First-principles data

Calculations on the Sr-Mg-Ag-Zn compound SrMgAg2Zn2 (P-3m1) with hybrid DFT (HSE06) yield a frequency of the lowest Γ-point optical mode (negative values denote imaginary frequencies) of 57.21 cm⁻¹.
With PET-OMAD-S (machine-learned potential), we obtain for CdBr3 (cadmium bromide) (C2) an E_f of -0.73 eV/atom.
Calculations on amorphous Hf-Al-Si-O (cation ratio Hf:Al:Si = 75:19:6) with r²SCAN with HSE06's shift (remark: a learned potential made the glass) yield a calculated Tauc band gap of 5.533 eV and a n (λ = 633 nm) of 1.997.
With r²SCAN+U+rVV10, we obtain for (NH4)2VOF4·H2O (P21/c) a shortest H–O bond length of 0.98 angstrom, a shortest N–H bond length of 1.02 angstrom, a shortest V–O bond length of 1.60 angstrom and a shortest H–F bond length of 1.63 angstrom.
With hybrid DFT (HSE06), we obtain for LaSeO3F (P21/m) a calculated energy band gap of 5.85 eV.
Calculations on PrAlO3 (praseodymium aluminum oxide) (I4/mcm) with DFT (r2SCAN) (remark: 4f moments left out) yield a net magnetic moment μ of 0.00 μB/atom.
With BEEF-vdW, we obtain for gamma-TiAl (P4/mmm) (-3% uniaxial strain along [001]) a mean atomic volume of 16.0 Å^3/atom.
With r²SCAN+rVV10, we obtain for Ag3Sc3TiTe8 (silver scandium titanium telluride) (R-3m) an unscreened plasma frequency of 0.49 eV, an rms Fermi velocity ⟨v_F²⟩^(1/2) of 2.33 ×10⁵ m/s, a ρ_0λ product of 559 ×10⁻¹⁶ Ω m², a lowest free-carrier plasma energy of 0.29 eV, a maximum plasma frequency of 0.57 eV and a figure of merit ρλ along the optimal transport axis of 455 ×10⁻¹⁶ Ω m².
With hybrid DFT (HSE06), we obtain for Nb2VSiGe5 (C2) a mean atomic volume of 15.2 Å^3/atom.
Calculations on interstitial N in h-BN with hybrid DFT (HSE06) yield a trap level E_t − E_v (+/0) of 0.44 eV, a trap depth E_c − E_t (+/0) of 5.08 eV, a trap level E_t − E_v (0/-) of 2.01 eV, a trap depth E_c − E_t (0/-) of 3.51 eV, a trap level E_t − E_v (-/3-) of 3.55 eV and a trap depth E_c − E_t (-/3-) of 1.97 eV.
Calculations on Ba3Sr8Ca3 (C2/m) with DFT (r2SCAN) yield a net magnetic moment μ of 0.19 μB/atom.
Calculations on I4/m Ti5Te4(110)/I41/amd hafnium silicate (110) with r²SCAN+rVV10 (remark: this method failed a lab check: work of separation) yield an interfacial work of separation of 0.411 J/m^2.
With hybrid DFT (HSE06), we obtain for SrEuAg2Sb2 (strontium europium silver antimonide) (P-3m1) a calculated minimum direct energy gap of 0.84 eV.
Calculations on a-Al0.5Be0.5O1.07N0.12 on a gallium nitride substrate with dielectric-dependent PBE0 (remark: a learned potential made the glass) yield a calculated band-gap energy of the gate insulator of 7.03 eV.
Calculations on YZr5In6 (Immm) with DFT (r2SCAN) yield an on-site magnetic moment m_Y of 0.20 Bohr magnetons.
Calculations on Te substituting for Se in Sb3Se2 (R-3m) (1 in 14) with r²SCAN+rVV10 yield an electronic density of states near the Fermi level (within about 0.4 eV) of 0.482 states/eV per atom.
Calculations on YRuPtGe2 (yttrium ruthenium platinum germanide) (I-4m2) with DFT (r2SCAN) yield a D(E_F) of 0.39 per eV per atom.
With DFT (PBEsol), we obtain for AgCaNaS4Sn (I-4) a directionally averaged hole effective mass (harmonic mean) of 1.115 m_0, a Hill-averaged shear modulus G_H of 8.14 GPa, a Young's modulus (Voigt–Reuss–Hill average) of 22.91 GPa, an elastic stiffness constant C11 of 54.91 GPa and an elastic stiffness constant C12 of 42.69 GPa.
With r²SCAN + spin-orbit coupling, we obtain for p-type transport in La3AlO6 (lanthanum aluminum oxide) (Cmc21) a maximum PF/τ at 300 K of 8.0 ×10¹⁰ W/(m K² s), a maximum PF/τ at 600 K of 11 ×10¹⁰ W/(m K² s) and a maximum PF/τ at 900 K of 13 ×10¹⁰ W/(m K² s).
Calculations on itsiite (B2Ba2CaO14Si4) with DFT (r2SCAN) yield a barium 5p occupation number per atom of 5.9, a band center ε_5p − E_VBM of occupied Ba states of -10.07 eV, a silicon 3p occupation number per atom of 0.9, a band center ε_3p − E_VBM of occupied Si states of -4.54 eV, a boron 2p occupation number per atom of 1.1 and a band center ε_2p − E_VBM of occupied B states of -5.30 eV.
With DFT (r2SCAN), we obtain for the Ru-Ir compound Ru3Ir (Pmmn) an ε_2^inter(3 eV) of 31 and an ε_2^inter(5 eV) of 8.8.
With DFT (r2SCAN), we obtain for La2NiCu3Si4 (lanthanum nickel copper silicide) (P-4m2) a D(E_F) of 0.37 per eV per atom.
With DFT (r2SCAN), we obtain for the Sc-Ni-In compound ScNi6In6 (Immm) (remark: metallic, and in good metals electrons carry most of the heat) a B/G of 2.22, a longitudinal speed of sound of 4.79 km/s, a transverse acoustic velocity of 2.54 km/s, an average sound velocity of 2.84 km/s, a Debye temperature T_D of 335 K and a minimum lattice thermal conductivity κ_min of 0.86 W/m-K.
Calculations on AuF (gold fluoride) (P21/m) with r²SCAN + spin-orbit coupling (remark: The undoped crystal's own electrons and holes change the coefficient by 10 μV/K or more up to 10²⁰ per cm³ at 300 K, up to 10²⁰ at 600 K and up to 10²⁰ at 900 K, and the second set's often at heavier doping and lower temperature too. Those values hang on the overlap, and on giving electrons and holes the same relaxation time. r2SCAN can close a real gap. HSE06 gives these bands a gap of 0.23 eV) yield an undoped Seebeck coefficient along the third-best conducting direction at 300 K of -188 μV/K, an undoped Seebeck coefficient along the third-best conducting direction at 600 K of -232 μV/K and an undoped Seebeck coefficient along the third-best conducting direction at 900 K of -246 μV/K.
Calculations on TaN (tantalum nitride) (P63mc) with PET-MAD-S 1.6 (machine-learned potential) yield a mean atomic volume of 12.9 Å^3/atom. Measurements on TaN (P6/mmm) find a volume of 11.28 Å³/atom (diffraction).
With DFT (r2SCAN), we obtain for the (10-11) face of Sr-Ag-Al compound Sr3Ag2Al7 (R-3m) (outermost layer half a layer of Sr, subsurface Al, Sr and Ag) a γ_surf of 0.85 J/m^2.
With DFT (r2SCAN), we obtain for the Y-Mg-Pd-In compound Y3Mg2Pd3In (Amm2) a reflectance at 450 nm of 49 %, a reflectance at 550 nm of 54 %, a reflectance at 633 nm of 54 % and a reflectance at 650 nm of 54 %.
With DFT (r2SCAN), we obtain for Gd3In5O12 (gadolinium indium oxide) (Ia-3d) an E above hull of 82 meV per atom, an E_coh per atom of 5.38 eV/atom and a density of 7.33 g/cm^3.
With r²SCAN+U+rVV10, we obtain for KCuFe2Cl8 (potassium copper iron chloride) (P-3) a shortest Fe–Cl bond length of 2.21 angstrom, a shortest Cu–Cl bond length of 2.46 angstrom and a shortest K–Cl bond length of 3.50 angstrom.
With HSE06 + spin-orbit coupling, we obtain for CB electrons in AgSSeY (P21) an absolute Seebeck coefficient S(T = 900 K) at doping level N = 1e+18 cm⁻³ of -595 μV/K, an absolute Seebeck coefficient S(T = 900 K) at doping level N = 1e+19 cm⁻³ of -400 μV/K, an absolute Seebeck coefficient S(T = 900 K) at doping level N = 1e+20 cm⁻³ of -231 μV/K and an absolute Seebeck coefficient S(T = 900 K) at doping level N = 1e+21 cm⁻³ of -132 μV/K.
With DFT (r2SCAN), we obtain for the Ba-Ca compound Ba4Ca3 (I4/mmm) an unscreened plasma frequency of 1.49 eV, an rms Fermi velocity ⟨v_F²⟩^(1/2) of 2.47 ×10⁵ m/s, a ρ_0λ product of 61.9 ×10⁻¹⁶ Ω m², a lowest free-carrier plasma energy of 1.39 eV, a maximum plasma frequency of 1.66 eV and a figure of merit ρλ along the optimal transport axis of 54.8 ×10⁻¹⁶ Ω m².
With DFT (r2SCAN), we obtain for Pd8GeTe2 (C2/m) a real dielectric function ε_1(633 nm) of -3.3 and an imaginary part of the relative permittivity at 633 nm of 19.